{"compound": "Mo2Ir5Pt", "space_group": "Amm2", "system": "neutral iridium vacancy defect (site 2 of 3), 32-atom cell", "method": "HSE06", "density of states within about 0.4 eV of the Fermi level [states/eV per atom]": 0.551}
{"compound": "Ru6RhAl7", "space_group": "P4/mmm", "system": "substitutional manganese impurity at the ruthenium site (site 3 of 3), 8.33% Mn", "method": "r2SCAN", "density of states within about 0.4 eV of the Fermi level [states/eV per atom]": 0.580, "spin polarisation near the Fermi level [%]": -4.29, "net spin moment of the cell [μB]": 3.532, "largest spin moment on one atom [μB]": 3.421}
{"compound": "HfNi6Ge6", "space_group": "P6/mmm", "method": "PBEsol+SOC", "density of states within about 0.4 eV of the Fermi level [states/eV per atom]": 0.584}
{"compound": "Y2PtSi3", "space_group": "P6/mmm", "system": "substitutional cobalt impurity at the platinum site, 1 in 4", "method": "r2SCAN+rVV10", "density of states within about 0.4 eV of the Fermi level [states/eV per atom]": 0.337}
{"compound": "Sr2Pt4NiSi3", "space_group": "P-4m2", "method": "HSEsol", "density of states within about 0.4 eV of the Fermi level [states/eV per atom]": 0.480}
{"compound": "Ta2MoRu8Ni", "space_group": "P3m1", "system": "on the lattice of Ta2MoCo8Ni", "method": "r2SCAN", "density of states within about 0.4 eV of the Fermi level [states/eV per atom]": 0.863}
{"compound": "CoIn2", "space_group": "Fddd", "method": "vdW-DF-cx", "density of states within about 0.4 eV of the Fermi level [states/eV per atom]": 0.935}
{"compound": "cubic inverse perovskite Ba3SnN", "system": "substitutional gallium impurity at the tin site, 1 in 8", "method": "v2-sregTM", "density of states within about 0.4 eV of the Fermi level [states/eV per atom]": 1.184}
{"compound": "Ga3N2As", "space_group": "P3m1", "system": "-1% biaxial strain in the (10-10) plane", "method": "HSEsol", "density of states within about 0.4 eV of the Fermi level [states/eV per atom]": 0.057, "energy relative to the unstrained cell [meV/atom]": 2.590, "mean in-plane stress, positive in tension [GPa]": -2.900}
{"compound": "Ag3AsO4", "space_group": "P-43n", "system": "-3% biaxial strain in the (001) plane", "method": "r2SCAN-L", "density of states within about 0.4 eV of the Fermi level [states/eV per atom]": 0.268}
{"compound": "ordered Mo0.5W0.5TiSiGe3", "space_group": "C2", "method": "r2SCAN", "density of states within about 0.4 eV of the Fermi level [states/eV per atom]": 0.381, "highest zone-centre vibration of the computed cell [cm⁻¹]": 360.6, "energy of mixing from WTiSiGe3 and MoTiSiGe3 in the C2 structure [meV/atom]": -0.226}
{"compound": "TiNbTa8Mo2", "space_group": "P-1", "method": "BLYP", "density of states within about 0.4 eV of the Fermi level [states/eV per atom]": 1.138}
{"compound": "A15 V3Au", "system": "substitutional arsenic impurity at the vanadium site, 1 in 24", "method": "OFR2", "density of states within about 0.4 eV of the Fermi level [states/eV per atom]": 1.274}
{"compound": "GaAl5N5As", "space_group": "Cm", "method": "r2SCAN", "density of states within about 0.4 eV of the Fermi level [states/eV per atom]": 0.039}
{"compound": "ordered Mo0.5W0.5Ge2", "space_group": "Cmme", "system": "2 + 2 superlattice", "method": "PBEsol", "density of states within about 0.4 eV of the Fermi level [states/eV per atom]": 0.271}
{"compound": "Nb14MoIn", "space_group": "P4/mmm", "system": "V substituting for Nb (site 2 of 5), 1 in 28", "method": "LDA", "density of states within about 0.4 eV of the Fermi level [states/eV per atom]": 1.111}
{"compound": "Mg6La4AgAu", "space_group": "Fmm2", "method": "HSEsol", "density of states within about 0.4 eV of the Fermi level [states/eV per atom]": 0.660}
{"compound": "Zr2CN", "space_group": "P3m1", "system": "neutral carbon vacancy defect (site 3 of 3), 36-atom cell", "method": "r2SCAN", "density of states within about 0.4 eV of the Fermi level [states/eV per atom]": 0.263}
{"compound": "Mg3Pt3Al2", "space_group": "P6_3/mcm", "system": "substitutional tin impurity at the aluminum site, 1 in 8", "method": "HSE06", "density of states within about 0.4 eV of the Fermi level [states/eV per atom]": 0.301}
{"compound": "cubic perovskite strontium ferrate(IV)", "space_group": "Pm-3m", "experimental value": "ordered moment 2.96 μB (cubic perovskite, single crystal, for Fe, 2 K, single-crystal neutron diffraction)", "method": "MS-PBEl", "density of states within about 0.4 eV of the Fermi level [states/eV per atom]": 0.208, "spin polarisation near the Fermi level [%]": -15.97, "largest spin moment on one atom [μB]": 3.160}
{"compound": "AlB2-type vanadium diboride", "method": "LDA", "density of states within about 0.4 eV of the Fermi level [states/eV per atom]": 0.410}
{"compound": "PdCuTe4", "space_group": "P2/m", "method": "TASK", "density of states within about 0.4 eV of the Fermi level [states/eV per atom]": 0.475}
{"compound": "HfNb3Mo2N6", "space_group": "P3m1", "method": "HSE06", "density of states within about 0.4 eV of the Fermi level [states/eV per atom]": 0.325}
{"compound": "TaMo3Rh2Co2", "space_group": "Fmm2", "method": "PBEsol", "density of states within about 0.4 eV of the Fermi level [states/eV per atom]": 0.822, "shear modulus (Hill average) [GPa]": 110.6, "Young's modulus (Hill average) [GPa]": 292.8, "highest zone-centre vibration of the computed cell [cm⁻¹]": 262.6, "energy of mixing from Mo2RhCo and Ta2RhCo in the Pmmm structure [meV/atom]": -6.648, "Poisson's ratio (Hill average)": 0.324}